DFT results

Zr4Ir2Co [R-3m] (+1% biaxial strain in the (0001) plane) was studied in PBEsol, where its volume equals 18.9 Å³ per atom.
HP1-SiS2 (uniaxially strained by -1.2% along [001]) was studied in BEEF-vdW, where its volume equals 25.1 Å³ per atom. Measurements on unstrained SiS2 (I-42d) find a volume of 21.34 Å³/atom (diffraction).
Within r2SCAN+rVV10, Ca4PCl5 [C2/m] is found to have a volume of 26.8 Å³ per atom.
Ti2Ni-type PdMg2 was studied in revTPSS, where its volume equals 18.0 Å³ per atom.
Within r2SCAN+rVV10, Nb3BrCl7 [Cm] is found to have a volume of 22.9 Å³ per atom.
Within r²SCAN, Ag4BrClF2 [Pmmn] is found to have a volume of 20.6 Å³ per atom.
Within BEEF-vdW, Mg10Si3O18H4 [Pnn2] is found to have a volume of 9.3 Å³ per atom. When it is measured, the volume is 8.94 Å³/atom (diffraction).
Within r²SCAN, ZrPaLiS4 [Imma] is found to have a volume of 23.3 Å³ per atom.
PtSr2Se [R-3m] was studied in PET-OMat-S+D3(BJ) (machine-learned potential), where its volume equals 29.1 Å³ per atom.
SnTiO4 [I41md] was studied in r²SCAN, where its volume equals 11.3 Å³ per atom.
Within PET-OMat-S (machine-learned potential), CaPb2Hf3O9 [Cmmm] (at 4.5 GPa) is found to have a volume of 13.8 Å³ per atom.
ZnRu6Si [P4/mmm] was studied in HSE06, where its volume equals 13.1 Å³ per atom.
RuNi2U [P4/mmm] was studied in r²SCAN, where its volume equals 14.2 Å³ per atom.
Within SCAN, AuSe [C2/m] is found to have a volume of 24.7 Å³ per atom. Experimentally, AuSe (C2/m) has a volume of 23.02 Å³/atom (diffraction).
Within r2SCAN+rVV10, O [P42/mnm] is found to have a volume of 14.9 Å³ per atom.
NbTaK2O6 [Imm2] (biaxially strained by -1% in the (010) plane) was studied in PBEsol, where its volume equals 12.5 Å³ per atom.
ordered Ga0.25Al0.75N [R-3m] was studied in TM, where its volume equals 8.5 Å³ per atom.
Within PBEsol, PbZrO4 [I41/a] is found to have a volume of 12.1 Å³ per atom.
Within HSE06, NbBaP2O8 [C2/m] (uniaxially strained by +2.25% along [100]) is found to have a volume of 15.0 Å³ per atom.
Within r²SCAN, AgPbRu2O7 [Imma] is found to have a volume of 12.0 Å³ per atom.
Within r²SCAN, Cd2B9N9 [P-6] is found to have a volume of 11.0 Å³ per atom.
MnCu2GeS4 [I-4] was studied in HSE06, where its volume equals 19.5 Å³ per atom.
Hg4BrCl5I2 [Fmm2] was studied in HSE06+D3(BJ) (remark: doubtful: it relaxed to a cell whose proportions differ from the given one's by over 8%), where its volume equals 30.7 Å³ per atom.
Ir3RhNi2 [C2/c] was studied in r²SCAN, where its volume equals 13.0 Å³ per atom.
Within r2SCAN+rVV10, UNa2O4 [C2/m] is found to have a volume of 15.8 Å³ per atom. Experimentally, UNa2O4 (Pccn) has a volume of 14.49 Å³/atom (diffraction).
Within PET-MAD-S 1.6 (machine-learned potential), ZrNbCGa [P-3m1] is found to have a volume of 15.7 Å³ per atom.
AlNiCrTi [F-43m] (uniaxially strained by -1.2% along [001]) was studied in HSE06, where its volume equals 14.0 Å³ per atom.
Within r²SCAN, AuO [P42/mmc] is found to have a volume of 15.1 Å³ per atom.
Within r2SCAN+rVV10, anti-K2NiF4-type Ba4As2O is found to have a volume of 32.5 Å³ per atom.
Within PET-OMAD-S (machine-learned potential), In2ZrTi3C2 [P-3m1] is found to have a volume of 15.4 Å³ per atom.
Within r²SCAN, Sc2Hf5NbN8 [P4/mmm] is found to have a volume of 11.4 Å³ per atom.
In3PdRh2Mg3 [P-62m] was studied in r²SCAN, where its volume equals 17.7 Å³ per atom.